Reported measurements

composition, source, unit cell volume [Å³]
"SrGa4 (I4/mmm, Z = 2, 120 K, diffraction)", measured, 212.2
"NaHF2 (CsCl2I type, R-3m, hexagonal axes, 12 atoms per cell, 298 K)", measured, 143.3